Calculations on CsPmCdTe3 (Cmcm) with r2SCAN+rVV10 yield an electron density of states mass of 0.82 m_e, an effective density of conduction states at 300 K of 1.9e+19 per cm³, a distance to the next conduction band of 0.14 eV, a hole mass of 0.50 m_e, a hole density of states mass of 0.76 m_e and an effective density of valence states at 300 K of 1.7e+19 per cm³. With r2SCAN+rVV10, we obtain for a film of I4/mmm Pt2Si (100) on P21/m ZrTe3 (001) a work of separation of 1.36 J/m², a shortest distance across of 2.68 Å and a contact potential of 0.450 eV. With DFT-r2SCAN, we obtain for the (1 0 0) face of Hf5VSi4 (hafnium vanadium silicide) (P4/m) a work function of 3.66 eV. Calculations on intermetallic Sr2PtCu2 (Immm) with DFT-r2SCAN yield a unscreened plasma energy of free electrons of 4.23 eV, a least unscreened plasma energy over polarisations of 2.98 eV, a lowest plasmon of 6.61 eV, a plasmonic quality −ε1/ε2 at 633 nm of 0.22, a sunlight absorbed by an opaque piece of 47 % and a daylight through a 10 nm film of 44 %. With r2SCAN + spin-orbit coupling, we obtain for holes in CuSScSe (C2/m) (remark: The undoped crystal's own electrons and holes change the coefficient by 10 μV/K or more up to 10¹⁸ per cm³ at 900 K, and the second set's often at heavier doping and lower temperature too. Those values hang on the gap, and on giving electrons and holes the same relaxation time. r2SCAN usually makes a gap too narrow. HSE06 gives these bands a gap of 1.63 eV) a highest power factor over relaxation time (300 K) of 11 ×10¹⁰ W/(m K² s), a highest power factor over relaxation time (600 K) of 33 ×10¹⁰ W/(m K² s) and a highest power factor over relaxation time (900 K) of 56 ×10¹⁰ W/(m K² s). Calculations on AsCuGa2Se2 (I-4m2) with DFT-r2SCAN yield a quadrupole coupling size (Ga) of 12.5 MHz, a highest NQR line (Ga) of 6.67 MHz, a field gradient Vzz (As) of 0.83 ×10²¹ V/m², a field gradient's asymmetry (As) of 0.00, a quadrupole coupling size (As) of 6.23 MHz and a highest NQR line (As) of 3.11 MHz. Calculations on Zn4InGaO7 (zinc indium gallium oxide) (P63/mmc) with DFT-r2SCAN yield a compliances at 0 K (S11 + S12) of 3.67 1/TPa, a compliances at 0 K (S13) of -1.59 1/TPa and a compliances at 0 K (S33) of 5.25 1/TPa. Calculations on intermetallic Mn2Ni9Bi (P4/mmm) with r2SCAN + spin-orbit coupling yield a spin magnetisation of 0.97 T. Calculations on C4H15N5O5S (P-1) with r2SCAN+rVV10 shifted to the HSE06 gap yield an onset of direct absorption at 1 per μm of 5.83 eV, a calculated onset above band gap of 0.04 eV, an onset of direct absorption at 10 per μm of 5.92 eV, a direct absorption at 589 nm of 0.00 per μm and an efficiency of an ideal solar cell 0.5 μm thick by direct absorption of 0.0 %. With r2SCAN+rVV10, we obtain for BGGSe (C2/c) a nearest neighbours (Ga–Se) of 2.37 Å, a nearest neighbours (Ge–Se) of 2.37 Å and a nearest neighbours (Ba–Se) of 3.27 Å. With DFT-r2SCAN, we obtain for an InP3 contact to AlGaN2 (0001) an interface energy of 1.47 J/m². With DFT-HSE06, we obtain for intermetallic HfCu2Al (Fm-3m) (on the lattice of TiCu2Al) a calculated band gap of 0.00 eV. Calculations on Ba3Sn2S7 (barium tin sulfide) (P21/c) with r2SCAN and r2SCAN+rVV10 yield a static dielectric constant of 12.3. Calculations on ClIV (C2/m) with DFT-HSE06 yield a calculated band gap of 3.74 eV. Calculations on CuRhTe2 (copper rhodium telluride) (P-3m1) with DFT-r2SCAN yield a volume of 20.4 Å³/atom. With DFT-r2SCAN, we obtain for Hf2TiPd4P4 (Pm) a states at Fermi level with spin-orbit coupling of 0.10 per eV per atom. With DFT-r2SCAN, we obtain for B2 WMo (Pm-3m) (remark: metallic, and in good metals electrons carry most of the heat) an electronic thermal conductivity by Wiedemann Franz at 300 K of 120 W/(m K), a bulk over shear modulus of 2.08, a longitudinal sound speed of 5.76 km/s, a transverse sound speed of 3.12 km/s, a mean sound speed of 3.48 km/s, a Debye temperature of 413 K and a minimum lattice thermal conductivity of 1.1 W/(m K). With DFT-r2SCAN, we obtain for a neutral vacancy on the platinum sublattice in intermetallic LaPtGa (Pnma) (Pt-rich) a unrelaxed formation energy of 2.98 eV and a change of net moment of 0.0 μB. Calculations on intermetallic TiIr4Al3 (I4/mmm) with DFT-r2SCAN yield a states at the Fermi level of 0.30 per eV per atom. Measurements on unstrained VS (Pnma) find a volume of 14.11 Å³/atom (diffraction). Calculations on VS (Pnma) (+1.6% uniaxial strain along [100]) with DFT-PBEsol yield a volume of 13.0 Å³/atom. With PET-MAD-S 1.6 (machine-learned potential), we obtain for Hg2SeTe2Zn (I-4m2) a bulk modulus of 44 GPa. With DFT-r2SCAN, we obtain for Na2SrHfS4 (sodium strontium hafnium sulfide) (P2/m) an energy above hull of 76 meV/atom, a cohesive energy of 4.60 eV/atom, a density of 4.02 g/cm³ and a formation energy with spin-orbit coupling of -1.829 eV/atom. With r2SCAN + spin-orbit coupling, we obtain for C5H8BF3N2 (P21/m) a valence spin splitting of 0.00 meV, a valence spin splitting coefficient α of 0.00 eV Å, a conduction spin splitting of 0.00 meV and a conduction spin splitting coefficient α of 0.00 eV Å. Calculations on Ti2Ge5C7 (R3m) with DFT-PBEsol yield a hole mass (harmonic mean over directions) of 0.535 m_e, a shear modulus (Hill average) of 92.10 GPa, a Young's modulus (Hill average) of 235.4 GPa, an elastic constant C11 of 347.1 GPa and an elastic constant C12 of 103.6 GPa. With r2SCAN with HSE06 band edges, we obtain for a selenium self-interstitial in spinel magnesium scandium selenide (in the growth that favours it most) a formation energy with Fermi level in mid gap of 1.32 eV. With r2SCAN+rVV10, we obtain for Tl4HgBr6 (thallium mercury bromide) (P4/mnc) a rms displacement at 298 K (Tl, c) of 0.201 Å, a rms displacement at 298 K (Tl, perpendicular to c) of 0.176 Å, a rms displacement at 298 K (Hg, c) of 0.138 Å, a rms displacement at 298 K (Hg, perpendicular to c) of 0.204 Å, a rms displacement at 298 K (Br, c) of 0.149 Å and a rms displacement at 298 K (Br, perpendicular to c) of 0.156 Å. Calculations on ErCu4Ag (F-43m) with DFT-r2SCAN (remark: metallic, and in good metals electrons carry most of the heat) yield a bulk over shear modulus of 2.79, a longitudinal sound speed of 4.26 km/s, a transverse sound speed of 2.10 km/s, a mean sound speed of 2.35 km/s, a Debye temperature of 287 K and a minimum lattice thermal conductivity of 0.79 W/(m K). Calculations on intermetallic Ti2Nb3Mo2 (C2/m) with DFT-r2SCAN yield a permittivity at 633 nm (ε1) of -4.4 and a permittivity at 633 nm (ε2) of 25. With DFT-r2SCAN, we obtain for intermetallic LaAu5Ga3 (Cmcm) a calculated band gap with spin-orbit coupling of 0.00 eV. With DFT-PBEsol, we obtain for intermetallic TiAg3 (I4/mmm) an elastic constant C12 of 99.62 GPa, an elastic constant C13 of 121.9 GPa, an elastic constant C33 of 147.0 GPa, an elastic constant C44 of 83.22 GPa, a largest spin moment on one atom of 0.393 μB and a Poisson's ratio (Hill average) of 0.355. Calculations on B9C2N9 (Pm) with DFT-HSE06 yield a calculated least direct gap of 0.61 eV. Calculations on intermetallic CaMgPtGa (C2/m) with DFT-r2SCAN yield a states at the Fermi level per eV per atom of its element (Ca 3d) of 0.43, a states at the Fermi level per eV per atom of its element (Pt 5d) of 0.21, a states at the Fermi level per eV per atom of its element (Ga 4s) of 0.065 and a states at the Fermi level per eV per atom of its element (Ga 4p) of 0.63.